With r2SCAN+rVV10, we obtain for Ga2TeSeS (space group Cc, monoclinic) a single-crystal elastic constant C44 of 26.7 GPa, a single-crystal elastic constant C55 of 23.3 GPa, a single-crystal elastic constant C66 of 14.0 GPa, a single-crystal elastic constant C15 of 1.5 GPa, a single-crystal elastic constant C25 of 0.6 GPa and a single-crystal elastic constant C35 of 2.2 GPa.
With r²SCAN, we obtain for Ta4VW3 (space group Pmmm, orthorhombic) a principal EFG component Vzz at the V site of -0.35 ×10²¹ V/m², an asymmetry parameter of the electric field gradient at V of 0.11, a magnitude of e²qQ/h at the V site of 0.435 MHz and a V NQR frequency ν_NQR (highest line) of 0.093 MHz.
With r2SCAN+rVV10, we obtain for a nanosheet of SnGeBi4Te8 (space group P2/m, monoclinic) (2L) a cleavage energy of 0.29 J/m2.
With WC, we obtain for manganese(IV) oxide (MnO2) (space group Pnnm, orthorhombic) an electronic DOS in a window of about ±0.2 eV centered on the Fermi energy of 0.216 states/eV per atom and a maximum site-projected spin moment of 2.305 Bohr magnetons. Experiment gives MnO2 (rutile, P42/mnm) an ordered moment of 2.34 μB (for Mn, neutron scattering).
Calculations on langbeinite-type dithallium dicadmium sulfate with AM05 yield a mean atomic volume of 15.2 Å³/atom. In the lab, it shows a volume of 14.89 Å³/atom (295 K, diffraction).
Calculations on Fe2O3 (space group Pna21) with r2SCAN+U yield a √⟨u²⟩ per Cartesian component for Fe at 298 K of 0.069 Å and a √⟨u²⟩ per Cartesian component for O at 298 K of 0.079 Å.
Calculations on Ca2Os2Ge2C (space group C2/m) with PET-OMAD-S (machine-learned potential) (remark: without LO-TO splitting) yield an ω_max(Γ) of 928 cm-1.
Calculations on Au5Cu3 (space group I4mm) (at 8 GPa) with AM05 yield an electronic DOS in a window of about ±0.2 eV centered on the Fermi energy of 0.257 states/eV per atom.
With r2SCAN+rVV10, we obtain for Sc5MgSb6 (space group C2/m) a maximum ρλ over the transport axes of 41.2 ×10⁻¹⁶ Ω m².
With r²SCAN, we obtain for Ta2RhPt (space group P4/mmm, tetragonal) an absorptive part of the interband relative permittivity at 3 eV of 16 and an absorptive part of the interband relative permittivity at 5 eV of 12.
Calculations on conduction-band electrons in WO(P2O7) (space group Pnma, orthorhombic) with r2SCAN + spin-orbit coupling yield a Seebeck coefficient α for a doping density of 1e+18/cm³ at 900 K of -777 μV K⁻¹, a Seebeck coefficient α for a doping density of 1e+19/cm³ at 900 K of -578 μV K⁻¹, a Seebeck coefficient α for a doping density of 1e+20/cm³ at 900 K of -379 μV K⁻¹ and a Seebeck coefficient α for a doping density of 1e+21/cm³ at 900 K of -175 μV K⁻¹.
Calculations on Zr2AuCu (space group Pmm2, orthorhombic) with PET-OMat-S (machine-learned potential) (remark: without LO-TO splitting) yield an ω_max(Γ) of 192 cm-1.
With r2SCAN with HSE06 band edges, we obtain for a F vacancy defect in SrCF (space group C2/m, monoclinic) (in the growth regime where the defect forms most readily) a formation energy for EF in the middle of the band gap of -0.84 eV.
Calculations on Ba2SrBiO6 (space group P-31c, trigonal) with r²SCAN yield a principal EFG component Vzz at the Ba site of 3.52 ×10²¹ V/m², an asymmetry parameter of the electric field gradient at Ba of 0.00, a magnitude of e²qQ/h at the Ba site of 20.1 MHz, a Ba NQR frequency ν_NQR (highest line) of 10.0 MHz, a principal EFG component Vzz at the Sr site of 6.93 ×10²¹ V/m² and an asymmetry parameter of the electric field gradient at Sr of 0.00.
With r2SCAN+U, we obtain for CoIn2SnO6 (space group R3, rhombohedral) (600 K) a κph ∥ a of 4.6 W/(m·K), a b-axis lattice thermal conductivity of 4.6 W/(m·K) and a lattice thermal conductivity along the c axis of 4.6 W/(m·K).
With HSE, we obtain for In3Sn (space group I4/mmm) (remark: doubtful: it relaxed to a cell whose proportions differ from the given one's by over 8%) a softest optical mode frequency at q = 0 (negative if unstable) of 56.52 cm-1.